Calculations on Nb1 O4 Rh1 [P2₁, no. 4] with DD-r²SCANH with spin-orbit coupling yield an excess of the least direct gap over the band gap by DD-r2SCANH of 0.19 eV.
Calculations on C4 Cu1 Rb3 [I4̄m2, no. 119] with r2SCAN yield a net magnetic moment of 0.00 μB/atom.
With r²SCAN+rVV10, we obtain for Cs2 Ge2 O3 [I2₁3, no. 199] a formation energy of -1.62 eV/atom.
With EAM (force field), we obtain for hcp Re [P6₃/mmc, no. 194] (+3% biaxial strain in the (10-10) plane) a lowest optical phonon at the zone centre (negative if imaginary) of 116.8 cm⁻¹.
With HSE06, we obtain for Mg3 O6 Te1 [R3, no. 146] a calculated band gap of 5.09 eV.
With Stillinger-Weber (force field), we obtain for Zn2SeTe [P-4m2] (-2.4% biaxial strain in the (001) plane) an energy relative to the unstrained cell of 11.21 meV/atom and a mean in-plane stress, positive in tension of -3.030 GPa.
With r2SCAN, we obtain for Hg2 Sr1 [Imma, no. 74] a share of sunlight that a flat surface absorbs of 39 %, a plasmonic quality −ε1/ε2 at 555 nm of 0.45, a reflectance at 555 nm of 50 %, a transmittance of daylight through a film 10 nm thick of 33 %, a contrast of the reflectance between polarisations at 555 nm of 38 points and a ratio of the second-greatest to the greatest of the three principal plasma energies of 0.90.
Calculations on hexagonal HfB₂ with r2SCAN yield a volume of 9.9 Å³/atom. Experimentally, HfB2 (P6/mmm) has a volume of 9.90 Å³/atom (diffraction).
With PBEsol, we obtain for Ag1 Al3 Ni1 [P3m1, no. 156] a density of states within about 0.2 eV of the Fermi level of 0.197 states/eV per atom, a shear modulus (Hill average) of 70.38 GPa, a Young's modulus (Hill average) of 176.8 GPa, an elastic constant C11 of 207.2 GPa, an elastic constant C12 of 79.94 GPa and an elastic constant C13 of 67.90 GPa.
With r²SCAN+U, we obtain for Li9Fe5O14 [C2] a density of 3.88 g/cm³ and an energy above competing phases of 17 meV/atom.
With PBE, we obtain for α-LiAlO₂ a net magnetic moment of 0.00 μB/atom.
Calculations on Ge1 Si1 [P3m1, no. 156] (at 4 GPa) with HSE06 (remark: doubtful: the k-points may have missed a band edge, or a crossing of bands) yield a calculated band gap of 0.81 eV. In the lab, Si0.5Ge0.5 (alloy, amorphous) shows an optical gap of 1.45 eV (film, hydrogenated a-Si,Ge:H, about 50 at.% Ge, glow discharge, Tauc plot).
With r²SCAN+rVV10, we obtain for BaNi2Ge2 [I4/mmm] a volume of 19.9 Å³/atom.
Calculations on wurtzite SiC (+4.5% biaxial strain in the (10-10) plane) with GW (G0W0@PBE) yield a calculated band gap of 2.75 eV. In the lab, unstrained SiC (2H, P63mc) shows a band gap of 3.3 eV (298 K, indirect, approximate).
Calculations on Fe1 Li1 Nb1 O4 [Cm, no. 8] with r²SCAN+U yield a density of 4.67 g/cm³ and an energy above competing phases of 43 meV/atom.
With HSE06, we obtain for Mg1 Se4 Sn1 Tl2 [I4̄2m, no. 121] a calculated least direct gap of 1.07 eV.